First-principles data

Within HSE06, Co2Pt3Ni2 (space group I4mm) (remark: doubtful: the cell isn't fully relaxed) is found to have a formation energy of -0.29 eV per atom.
Within PBEsol, the (11-20) surface of CoPdNi2 (space group P-6m2) (3.8 Å film) is found to have a net magnetization of 0.93 μ_B/atom.
Within r2SCAN+rVV10, Al(111) grown on cubic CuI(111)B, fit 4 (remark: this method failed a lab check: work of separation) is found to have a separation work of 0.569 J/m2.
Cu3VTe2Se2 (space group Cmm2) was studied in r2SCAN, where its a-axis hole effective mass equals 0.42 m₀, its hole effective mass along [001] equals 0.49 m₀ and its hole effective mass along [010] equals 0.82 m₀.
Within r2SCAN+U, Tb5V2O12 (space group P-1) (remark: 4f levels left out) is found to have a formation energy relative to the convex hull of 9 meV atom⁻¹, a mass per unit volume of 7.38 g cm⁻³ and a net magnetic moment excluding 4f moments of 0.00 μB per formula unit.
Co3NiB4 (space group Pm) was studied in r2SCAN, where its 46 component of the elastic stiffness tensor in Voigt notation equals 7.3 GPa.
GeTeSe (space group C2/m) was studied in r2SCAN+rVV10, where its volume-specific absorption cross-section σ_abs/V of a small sphere in H₂O (400–700 nm) equals 8.3 μm²/μm³ and its volume-specific absorption cross-section σ_abs/V of a small sphere in H₂O (700–1350 nm) equals 7.3 μm²/μm³.
Within r2SCAN, BaRu3O12 (space group R3c) is found to have a formation energy of -1.05 eV per atom.
Fe5Co2Al7 (space group C2/m) (double counting: fixed, bands: r2scan, kelvin: 600) was studied in r2SCAN+DMFT at 600 K with a fixed double counting, paramagnetic, where its energy gap from paramagnetic DMFT equals 0.0 eV, its largest PM-state long-lived site magnetic moment along one axis calculated with DMFT equals 0.85 μ_B and its highest DMFT-calculated instantaneous local moment along the quantization axis equals 1.79 μ_B.
BaMgPF (space group P4/nmm) (300 K) was studied in r2SCAN, where its Λ_median of heat-carrying phonons equals 20 nm, its median v_g (heat carriers) equals 2.3 km/s and its median phonon scattering time for heat-carrying modes equals 11 ps.
Within r2SCAN, Ag3SnSe3 (space group R-3) is found to have a Fermi-level density of states g(E_F) in the presence of SOC of 0.31 per eV per atom.
YSiBO5 (space group P3_121) was studied in r2SCAN, where its mean Bader charge on yttrium atoms equals 2.35 e, its mean Bader charge on silicon atoms equals 3.32 e, its mean Bader charge on boron atoms equals 2.45 e and its mean Bader charge on oxygen atoms equals -1.62 e.
Within r2SCAN, Y2Sc2CBi2 (space group I4/mmm) is found to have a Bi 6s-band center vs. E_F (occupied states) of -11.79 eV, a bismuth 6p occupation number per atom of 3.9 and a Bi 6p-band center vs. E_F (occupied states) of -3.34 eV.
Within r2SCAN, Mn2NiSi (space group I-4m2) is found to have a magnetization of 0.078 T and a P(E_F) of -25 %.
Within r2SCAN+rVV10, CsLuMnSe3 (space group Cmcm) is found to have a net magnetization of 0.00 μ_B/atom.
Within r2SCAN+rVV10, Fm-3m Pt(111) on C2/m TaSb2(20-1) is found to have a separation work of 3.00 J/m2, a minimum interfacial distance of 2.53 Å and a ΔΦ (Pt relative to TaSb2) of 0.966 eV.
When unstrained MgGeO3 (R-3) is measured, the volume is 9.67 Å³/atom (diffraction). magnesium metagermanate ilmenite (-1.5% uniaxial strain parallel to [1-100]) was studied in PBEsol, where its mean atomic volume equals 9.7 Å³/atom.
Within r2SCAN, Hf3CTe (space group Cmcm) is found to have a Fermi-level density of states g(E_F) in the presence of SOC of 0.27 per eV per atom.
Sc2SbS (space group R-3m) was studied in SevenNet-l3i5 (machine-learned potential), where its mean atomic volume equals 21.5 Å³/atom.
Within r2SCAN, the (10-10) surface of DyPdZn (space group P-62m) (ending in DyPdZn over Zn and, on the other side, ending in Zn over Pd) is found to have a surface energy averaged over both terminations of 1.32 J/m2 and a mean surface stress (f_xx + f_yy)/2 (tension positive) of 0.4 N/m.
Within r2SCAN, hexagonal CoNiP (remark: the magnetic order is undecided) is found to have a largest atomic magnetic moment of 0.49 μ_B, a magnetization of 0.00 T, an absolute value of the spin polarization at E_F of 0.00 % and a FM stabilisation energy against the most favourable competing order of -2.4 meV per magnetic atom.
Within r2SCAN+rVV10, amorphous indium hafnium oxide (Hf/(In+Hf) = 0.25) (remark: a learned potential made the glass) is found to have a harmonic specific heat at 100 K of 0.151 J/(g K), a harmonic specific heat at 150 K of 0.217 J/(g K), a harmonic specific heat at 200 K of 0.267 J/(g K), a harmonic specific heat at 250 K of 0.304 J/(g K), a harmonic specific heat at 300 K of 0.330 J/(g K) and a harmonic specific heat at 400 K of 0.362 J/(g K).
Within r2SCAN, wurtzite-stannite MgCu2SiS4 (biaxial ε_∥ = +0.5%, (001) plane) is found to have a static ε_r of 8.1.
Within HSE06, In on Ge's site next to Sb on Ge's site in diamond-cubic Ge (space group Fd-3m) is found to have a total magnetic moment in charge state 0 of 0 μ_B.
Within r2SCAN, CuHg2AlS4 (space group I-4) is found to have a hole effective mass in the ab plane of 1.1 m₀ and a hole effective mass along [001] of 1.2 m₀.
Within r2SCAN, the (112) surface plane of MoZn4In8Sn3P16 (space group P-4m2) is found to have a valence band maximum below the vacuum level of 5.10 eV.
Y2Ir3Ga (space group R-3m) was studied in MACE-MPA-0 (machine-learned potential), where its mean atomic volume equals 18.2 Å³/atom.
Within r2SCAN, CuAu4Be (space group P4/mmm) is found to have a mean atomic volume of 14.9 Å³/atom.
PaRu3Ga2 (space group P-3m1) was studied in r2SCAN, where its g(E_F) equals 0.36 per eV per atom.
Within r2SCAN, C on N's site next to Zn on Ga's site in wurtzite GaN (space group P63mc) is found to have a transition level (1−/4+) above E_v of 0.19 eV and a double acceptor level (2−/1−) above E_v of 1.64 eV.
F as an interstitial at the interface of Al0.25Ga0.75As on GaAs(001) (1.56×10¹⁴ per cm²) was studied in r2SCAN, where its energy to transfer the dopant from the GaAs interior to the interface equals -0.61 eV, its energy to transfer the dopant from the Al0.25Ga0.75As interior to the interface equals -0.03 eV and its partition energy in Al0.25Ga0.75As relative to GaAs equals -0.57 eV.
C15H8N2OS (space group P2_1) was studied in r2SCAN+rVV10, where its magnitude of the S quadrupole coupling constant equals 26.0 MHz and its frequency of the uppermost S NQR line equals 13.8 MHz.